DFT results

Formula, Space group, System, Functional, Remark, Result, observed
Cs3GdSb2O6, P-3m1, at 300 K, r2SCAN, -, κph 2.2 W/mK; lattice contribution to thermal conductivity in the isotopically pure limit 2.2 W/mK; polycrystalline lattice thermal conductivity (100 nm grain size) 1.5 W/mK; thermal diffusivity α (lattice only) 1.4 mm²/s; volumetric heat capacity at constant volume 1.59 MJ/(m³ K); anharmonic phonon linewidth as a percentage of phonon frequency (weighted by heat capacity) 2.4, -
monoclinic Ga3AsTeSe2, #8, at 300 K, r²SCAN+rVV10, -, lattice thermal conductivity along the a axis 6.3 W/mK; b-axis lattice thermal conductivity 9.3 W/mK; lattice thermal conductivity κl in the c direction 6.1 W/mK, -
orthorhombic zirconium pentatelluride, #63, at 600 K, r²SCAN+rVV10, -, lattice thermal conductivity along the a axis 1.8 W/mK; b-axis lattice thermal conductivity 0.34 W/mK; lattice thermal conductivity κl in the c direction 0.91 W/mK, -
CaZn3O4, Cm, at 300 K, r2SCAN, -, κph 10 W/mK; lattice contribution to thermal conductivity in the isotopically pure limit 10 W/mK; polycrystalline lattice thermal conductivity (100 nm grain size) 7.2 W/mK; thermal diffusivity α (lattice only) 3.9 mm²/s; volumetric heat capacity at constant volume 2.58 MJ/(m³ K); anharmonic phonon linewidth as a percentage of phonon frequency (weighted by heat capacity) 1.7, -
rhombohedral Sr3ScIrO6, #167, at 600 K, r2SCAN, -, κph 3.2 W/mK; lattice contribution to thermal conductivity in the isotopically pure limit 3.2 W/mK; polycrystalline lattice thermal conductivity (100 nm grain size) 2.7 W/mK; thermal diffusivity α (lattice only) 1.1 mm²/s; volumetric heat capacity at constant volume 2.87 MJ/(m³ K); anharmonic phonon linewidth as a percentage of phonon frequency (weighted by heat capacity) 3.4, -
trigonal LaGaTeO6, #163, at 600 K, r2SCAN, -, κph 3.6 W/mK; lattice contribution to thermal conductivity in the isotopically pure limit 3.6 W/mK; polycrystalline lattice thermal conductivity (100 nm grain size) 3.0 W/mK; thermal diffusivity α (lattice only) 1.3 mm²/s; volumetric heat capacity at constant volume 2.85 MJ/(m³ K); anharmonic phonon linewidth as a percentage of phonon frequency (weighted by heat capacity) 3.3, -
CoB2O4, C2/c, at 300 K, r²SCAN+U, -, lattice thermal conductivity along the a axis 12 W/mK; b-axis lattice thermal conductivity 13 W/mK; lattice thermal conductivity κl in the c direction 20 W/mK, -
CsNa3Li12Ge4O16, I4/m, at 300 K, r2SCAN, -, lattice thermal conductivity along the a axis 1.2 W/mK; b-axis lattice thermal conductivity 1.2 W/mK; lattice thermal conductivity κl in the c direction 1.6 W/mK, -
monoclinic ErMoO4F, #14, at 600 K, r2SCAN, -, κph 1.6 W/mK; lattice contribution to thermal conductivity in the isotopically pure limit 1.6 W/mK; polycrystalline lattice thermal conductivity (100 nm grain size) 1.4 W/mK; thermal diffusivity α (lattice only) 0.56 mm²/s; volumetric heat capacity at constant volume 2.79 MJ/(m³ K); anharmonic phonon linewidth as a percentage of phonon frequency (weighted by heat capacity) 6.2, -
KErTe2, R-3m, at 300 K, r²SCAN+rVV10, -, κph 3.1 W/mK; lattice contribution to thermal conductivity in the isotopically pure limit 3.2 W/mK; polycrystalline lattice thermal conductivity (100 nm grain size) 2.5 W/mK; thermal diffusivity α (lattice only) 2.7 mm²/s; volumetric heat capacity at constant volume 1.18 MJ/(m³ K); anharmonic phonon linewidth as a percentage of phonon frequency (weighted by heat capacity) 1.4, -
trigonal Ba2SrTe3, #164, at 600 K, r²SCAN+rVV10, -, κph 2.9 W/mK; lattice contribution to thermal conductivity in the isotopically pure limit 2.9 W/mK; polycrystalline lattice thermal conductivity (100 nm grain size) 2.4 W/mK; thermal diffusivity α (lattice only) 2.9 mm²/s; volumetric heat capacity at constant volume 1.00 MJ/(m³ K); anharmonic phonon linewidth as a percentage of phonon frequency (weighted by heat capacity) 2.4, -
TlMnCl3, Pnma, at 300 K, r²SCAN+U+rVV10, -, κph 0.73 W/mK; lattice contribution to thermal conductivity in the isotopically pure limit 0.73 W/mK; polycrystalline lattice thermal conductivity (100 nm grain size) 0.61 W/mK; thermal diffusivity α (lattice only) 0.45 mm²/s; volumetric heat capacity at constant volume 1.61 MJ/(m³ K); anharmonic phonon linewidth as a percentage of phonon frequency (weighted by heat capacity) 6.6, -
rhombohedral La6TeO12, #148, at 600 K, r2SCAN, -, lattice thermal conductivity along the a axis 2.3 W/mK; b-axis lattice thermal conductivity 2.3 W/mK; lattice thermal conductivity κl in the c direction 2.7 W/mK, -
Rb2NaP, P63/mmc, at 300 K, r²SCAN+rVV10, -, lattice thermal conductivity along the a axis 1.0 W/mK; b-axis lattice thermal conductivity 1.0 W/mK; lattice thermal conductivity κl in the c direction 1.0 W/mK, -
monoclinic protactinium oxytribromide, #12, at 300 K, r²SCAN+rVV10, -, κph 1.2 W/mK; lattice contribution to thermal conductivity in the isotopically pure limit 1.2 W/mK; polycrystalline lattice thermal conductivity (100 nm grain size) 1.1 W/mK; thermal diffusivity α (lattice only) 0.91 mm²/s; volumetric heat capacity at constant volume 1.33 MJ/(m³ K); anharmonic phonon linewidth as a percentage of phonon frequency (weighted by heat capacity) 4.5, -
NbSiO4, I41/amd, at 600 K, r2SCAN, -, κph 10 W/mK; lattice contribution to thermal conductivity in the isotopically pure limit 10 W/mK; polycrystalline lattice thermal conductivity (100 nm grain size) 7.6 W/mK; thermal diffusivity α (lattice only) 2.9 mm²/s; volumetric heat capacity at constant volume 3.39 MJ/(m³ K); anharmonic phonon linewidth as a percentage of phonon frequency (weighted by heat capacity) 2.3, -
rhombohedral NdOF, R-3m, at 300 K, r2SCAN, -, lattice thermal conductivity along the a axis 9.1 W/mK; b-axis lattice thermal conductivity 9.1 W/mK; lattice thermal conductivity κl in the c direction 5.8 W/mK, -
Y3SbO7, P-1, at 600 K, r2SCAN, -, lattice thermal conductivity along the a axis 2.6 W/mK; b-axis lattice thermal conductivity 2.2 W/mK; lattice thermal conductivity κl in the c direction 2.7 W/mK, -
GeSe, R-3m, at 300 K, r²SCAN+rVV10, -, κph 5.9 W/mK; lattice contribution to thermal conductivity in the isotopically pure limit 6.0 W/mK; polycrystalline lattice thermal conductivity (100 nm grain size) 4.0 W/mK; thermal diffusivity α (lattice only) 3.5 mm²/s; volumetric heat capacity at constant volume 1.67 MJ/(m³ K); anharmonic phonon linewidth as a percentage of phonon frequency (weighted by heat capacity) 1.4, GeSe (Pnma): thermal conductivity 2.5 W/(m K) (300 K)
tetragonal ordered Al2CSe0.5S0.5, #82, at 600 K, r2SCAN, -, κph 15 W/mK; lattice contribution to thermal conductivity in the isotopically pure limit 16 W/mK; polycrystalline lattice thermal conductivity (100 nm grain size) 9.1 W/mK; thermal diffusivity α (lattice only) 6.3 mm²/s; volumetric heat capacity at constant volume 2.40 MJ/(m³ K); anharmonic phonon linewidth as a percentage of phonon frequency (weighted by heat capacity) 0.92, -
orthorhombic TiSe5, #63, at 300 K, r²SCAN+rVV10, "metallic, and in good metals electrons carry most of the heat; the lattice part leaves out scattering by electrons, so may be too high", κph 3.8 W/mK; lattice contribution to thermal conductivity in the isotopically pure limit 3.8 W/mK; polycrystalline lattice thermal conductivity (100 nm grain size) 2.9 W/mK; thermal diffusivity α (lattice only) 2.4 mm²/s; volumetric heat capacity at constant volume 1.60 MJ/(m³ K); anharmonic phonon linewidth as a percentage of phonon frequency (weighted by heat capacity) 2.1, -
monoclinic barium orthogermanate, #14, at 300 K, r2SCAN, -, κph 0.97 W/mK; lattice contribution to thermal conductivity in the isotopically pure limit 0.97 W/mK; polycrystalline lattice thermal conductivity (100 nm grain size) 0.88 W/mK; thermal diffusivity α (lattice only) 0.49 mm²/s; volumetric heat capacity at constant volume 2.00 MJ/(m³ K); anharmonic phonon linewidth as a percentage of phonon frequency (weighted by heat capacity) 6.0, -
Sr3Fe2O5, Immm, at 300 K, r²SCAN+U, -, κph 5.5 W/mK; lattice contribution to thermal conductivity in the isotopically pure limit 5.5 W/mK; polycrystalline lattice thermal conductivity (100 nm grain size) 3.9 W/mK; thermal diffusivity α (lattice only) 2.2 mm²/s; volumetric heat capacity at constant volume 2.45 MJ/(m³ K); anharmonic phonon linewidth as a percentage of phonon frequency (weighted by heat capacity) 3.0, -
monoclinic Ba6IrP2Br3, #12, at 300 K, r²SCAN+rVV10, -, κph 1.4 W/mK; lattice contribution to thermal conductivity in the isotopically pure limit 1.4 W/mK; polycrystalline lattice thermal conductivity (100 nm grain size) 1.1 W/mK; thermal diffusivity α (lattice only) 1.2 mm²/s; volumetric heat capacity at constant volume 1.13 MJ/(m³ K); anharmonic phonon linewidth as a percentage of phonon frequency (weighted by heat capacity) 1.7, -
monoclinic potassium gadolinium tungstate, -, at 300 K, r2SCAN, -, lattice thermal conductivity along the a axis 2.2 W/mK; b-axis lattice thermal conductivity 2.0 W/mK; lattice thermal conductivity κl in the c direction 2.9 W/mK, "thermal conductivity 3.3 W/(m K) (298 K, undoped)"
orthorhombic ordered Sr0.75Ca0.25Te, #65, at 300 K, r²SCAN+rVV10, -, κph 7.2 W/mK; lattice contribution to thermal conductivity in the isotopically pure limit 7.3 W/mK; polycrystalline lattice thermal conductivity (100 nm grain size) 4.5 W/mK; thermal diffusivity α (lattice only) 6.3 mm²/s; volumetric heat capacity at constant volume 1.13 MJ/(m³ K); anharmonic phonon linewidth as a percentage of phonon frequency (weighted by heat capacity) 1.1, -
monoclinic CuMg(SeO3)2, #12, at 300 K, r2SCAN, -, κph 8.8 W/mK; lattice contribution to thermal conductivity in the isotopically pure limit 8.9 W/mK; polycrystalline lattice thermal conductivity (100 nm grain size) 5.7 W/mK; thermal diffusivity α (lattice only) 3.8 mm²/s; volumetric heat capacity at constant volume 2.31 MJ/(m³ K); anharmonic phonon linewidth as a percentage of phonon frequency (weighted by heat capacity) 2.0, -
orthorhombic Zr2O(AsO4)2, #64, at 300 K, r2SCAN, -, κph 3.4 W/mK; lattice contribution to thermal conductivity in the isotopically pure limit 3.4 W/mK; polycrystalline lattice thermal conductivity (100 nm grain size) 2.8 W/mK; thermal diffusivity α (lattice only) 1.6 mm²/s; volumetric heat capacity at constant volume 2.10 MJ/(m³ K); anharmonic phonon linewidth as a percentage of phonon frequency (weighted by heat capacity) 2.9, -
orthorhombic Ba3ThSe7, #44, at 300 K, r²SCAN+rVV10, -, κph 1.5 W/mK; lattice contribution to thermal conductivity in the isotopically pure limit 1.5 W/mK; polycrystalline lattice thermal conductivity (100 nm grain size) 1.1 W/mK; thermal diffusivity α (lattice only) 1.2 mm²/s; volumetric heat capacity at constant volume 1.28 MJ/(m³ K); anharmonic phonon linewidth as a percentage of phonon frequency (weighted by heat capacity) 1.8, -
rhombohedral potassium chromium disulfide, #166, at 600 K, r2SCAN, -, lattice thermal conductivity along the a axis 5.5 W/mK; b-axis lattice thermal conductivity 5.5 W/mK; lattice thermal conductivity κl in the c direction 2.5 W/mK, -
monoclinic LaNiTeO6, #5, at 300 K, r²SCAN+U, -, lattice thermal conductivity along the a axis 6.3 W/mK; b-axis lattice thermal conductivity 6.2 W/mK; lattice thermal conductivity κl in the c direction 6.1 W/mK, -
BaPd2O3, I41/amd, at 300 K, r2SCAN, -, κph 3.6 W/mK; lattice contribution to thermal conductivity in the isotopically pure limit 3.7 W/mK; polycrystalline lattice thermal conductivity (100 nm grain size) 2.7 W/mK; thermal diffusivity α (lattice only) 1.7 mm²/s; volumetric heat capacity at constant volume 2.14 MJ/(m³ K); anharmonic phonon linewidth as a percentage of phonon frequency (weighted by heat capacity) 4.2, -